Q: What does r2SCAN+U give for PtCrSbO6 in P21?
A: The rigidity modulus is 111 GPa and the Young's modulus is 285 GPa.

Task: estimate the DFT (r2SCAN) result for cubic Sc3Al3C in Fd-3m, cubic.
Answer: interband imaginary permittivity ε″ at 0.5 eV 90, interband imaginary permittivity ε″ at 0.75 eV 50, interband imaginary permittivity ε″ at 1 eV 18, interband imaginary permittivity ε″ at 1.25 eV 12, interband imaginary permittivity ε″ at 1.5 eV 16 and interband imaginary permittivity ε″ at 2 eV 21

Q: What does r2SCAN+rVV10 give for C11H11FO2 in P21?
A: The average electron effective mass is 8.20 mₑ.

Task: estimate the DFT (r2SCAN) result for tetragonal Y3Ga in I-4, tetragonal.
Answer: atomic volume 29 Å^3/atom

Q: What does r2SCAN+rVV10 give for monoclinic Ag5S3 in C2, monoclinic (remark: the magnetic order is undecided)?
A: The net magnetic moment μ is 0.0 μ_B/atom.

Task: estimate the DFT (r2SCAN) result for tetragonal ZrSnTe in P4/nmm, tetragonal (remark: may be too low, without LO-TO splitting).
Answer: max. phonon frequency 212 cm-1

Q: What does DFT (r2SCAN) give for tetragonal AuAlBi in P4/nmm, tetragonal?
A: The ħω_p (intraband, unscreened) is 7.05 eV, the lowest principal unscreened plasma frequency is 6.29 eV, the energy of the lowest plasmon mode is 11.47 eV, the localized surface plasmon resonance quality factor −ε_1/ε_2 at 633 nm is 0.58, the solar absorptance of an opaque sample is 26 % and the luminous transmittance T_lum for a 10 nm thin film is 16 %.

Q: What does r2SCAN+rVV10 with HSE06 band edges give for Ag2GeO3(001) [P212121] on AlP(110) [F-43m]?
A: The VBM of Ag2GeO3 relative to AlP is 0.00 eV and the CBM of Ag2GeO3 relative to AlP is -1.03 eV.

Task: estimate the r2SCAN+rVV10 result for FrCeAuS3 in Cmcm.
Answer: E_hull 0.0 meV/atom, ρ 6.51 g/cm^3 and formation energy E_f calculated with spin–orbit coupling (SOC) -1.480 eV per atom

Task: estimate the r2SCAN+rVV10 shifted to the HSE06 gap result for tetragonal K2NbCl6 in P4/mnc, tetragonal.
Answer: long-wavelength index of refraction 1.89, ε_∞ 3.56, refractive index at a wavelength of 589 nm 1.68, long-wavelength birefringence 0.015, birefringence at 589 nm 0.299 and energy at which direct absorption first reaches 1 per micrometre 1.69 eV

Task: estimate the r2SCAN+rVV10 shifted to the HSE06 gap result for monoclinic CsNbS3 in P21/m, monoclinic.
Answer: theoretical absorption onset energy minus bandgap 0.10 eV and ideal PCE at 0.5 μm absorber thickness (direct transitions only) 28.7 %

Q: What does DFT (r2SCAN) give for HfRhGa in P-62m?
A: The average net Bader charge per Hf atom is 1.66 e, the average net Bader charge per Rh atom is -1.52 e and the average net Bader charge per Ga atom is -0.14 e.

Q: What does r2SCAN shifted to the HSE06 gap give for tetragonal Li2SrSiO4 in I-42m, tetragonal?
A: The long-wavelength index of refraction is 1.67, the ε_∞ is 2.78, the refractive index at a wavelength of 589 nm is 1.68, the long-wavelength birefringence is 0.019, the birefringence at 589 nm is 0.020 and the Abbe number is 67.

Task: estimate the DFT (r2SCAN) result for Mn3TaN4 in P-43m.
Answer: incompressibility 137 GPa

Q: What does DFT (r2SCAN) give for Zr2N2S in P-3m1?
A: The max. phonon frequency is 704 cm-1, the frequency of the highest longitudinal optical (LO) mode at the Γ point is 690 cm-1, the centroid of the phonon DOS is 344 cm-1, the Debye temperature from the mean phonon frequency is 660 K, the widest gap in the phonon density of states is 24 cm-1 and the vibrational zero-point energy is 64.0 meV/atom.

Task: estimate the hybrid DFT (HSE06) result for hexagonal Au3Cr7O12 in P63/mcm, hexagonal.
Answer: net magnetic moment μ 0.0 μ_B/atom

Task: estimate the DFT (r2SCAN) result for La2Co3 in Cmce.
Answer: largest local spin moment inside an integration sphere 1.64 Bohr magnetons and relative energy of the lowest-lying non-altermagnetic spin structure (lowest altermagnet taken as zero) -152 meV per magnetic atom
Experimentally, it has an ordered moment of 0.35 μB (powder, for Co, neutron diffraction).

Q: What does DFT (r2SCAN) give for a (100)-oriented surface of orthorhombic SrSc2S4 in Pnma, orthorhombic (Sr termination above S, from the bulk band edges)?
A: The surface ionization potential (IP) is 4.8 eV.

Q: What does DFT (r2SCAN) give for monoclinic PdAu2Sb4 in C2/m, monoclinic?
A: The rigidity modulus is 23.1 GPa, the Young's modulus is 63.4 GPa, the ν is 0.37, the ρ is 9.90 g/cm^3, the hydrostatic bulk modulus is 83.0 GPa and the universal elastic anisotropy (A_U) is 0.91.

Task: estimate the DFT (r2SCAN) result for a-Fe0.72B0.23Al0.05 (remark: a learned potential made the glass).
Answer: isochoric specific heat capacity from harmonic phonons at 100 K 0.230 J/(g K), isochoric specific heat capacity from harmonic phonons at 150 K 0.338 J/(g K), isochoric specific heat capacity from harmonic phonons at 200 K 0.405 J/(g K), isochoric specific heat capacity from harmonic phonons at 250 K 0.449 J/(g K), isochoric specific heat capacity from harmonic phonons at 300 K 0.478 J/(g K) and isochoric specific heat capacity from harmonic phonons at 400 K 0.512 J/(g K)

Q: What does DFT (r2SCAN) give for tetragonal Zr4Ir in P-421c, tetragonal (remark: the crystal is unstable)?
A: The energy liberated on incorporation of H2 is 2.88 eV per molecule.

Task: estimate the hybrid DFT (HSE06) result for Ta migration by the vacancy mechanism in HfO2 (polar orthorhombic, on Hf's site, paired with a vacancy of Hf, charge -3) (remark: this method missed its lab check).
Answer: migration barrier along [0 0 1] 2.79 eV

Task: estimate the hybrid DFT (HSE06) result for tetragonal Be15CdSn16P32 in P-4, tetragonal.
Answer: theoretical E_g 1.7 eV

Task: estimate the DFT (r2SCAN) result for monoclinic Y2Ni2Al in C2/c, monoclinic.
Answer: second-order elastic constant C44 30.1 GPa, second-order elastic constant C55 41.9 GPa, second-order elastic constant C66 41.4 GPa, second-order elastic constant C15 -7.1 GPa, second-order elastic constant C25 5.7 GPa and second-order elastic constant C35 -5.8 GPa